Calculations on CuGaIBr3 (P1) with r²SCAN+rVV10 yield a calculated band gap of 2.1 eV.
With PBEsol, we obtain for In2AlP3 (P3m1) a calculated band gap of 1.2 eV.
Calculations on AgCd2AlTe4 (I-42m) (at 1.5 GPa) with HSEsol yield a calculated band gap of 1.9 eV.
Calculations on Ga2AlAs3 (P63mc) with PBEsol yield a calculated band gap of 0.7 eV.
Calculations on SrZn2N2 (P-3m1) with HSE06@PBE yield a calculated band gap of 1.8 eV. Measurements on SrZn2N2 (P-3m1) find a band gap of 1.6 eV (powder).
Calculations on Hf2SnSe4Te2 (C2/m) with HSE06+D3(BJ) (remark: doubtful) yield a calculated band gap of 0.2 eV.
With r²SCAN+U, we obtain for Y2CoRhO6 (P21/c) a calculated band gap of 1.2 eV.
Calculations on LiInSi (F-43m) with HSE06 yield a calculated band gap of 0.5 eV.
With HSE06, we obtain for Tl2AlPu3O12 (C2/m) a calculated band gap of 2.4 eV.
Calculations on LiCrO3F (C2/m) with HSE06 yield a calculated band gap of 4.2 eV.
Calculations on YGaAl2N4 (Pmm2) (+2.4% uniaxial deformation along [010]) with HSE06 yield a calculated band gap of 3.2 eV.
With HISS, we obtain for the (001) surface of Ca3TaN3 (Cmcm) (10.2 Å film) a calculated band gap of 1.3 eV.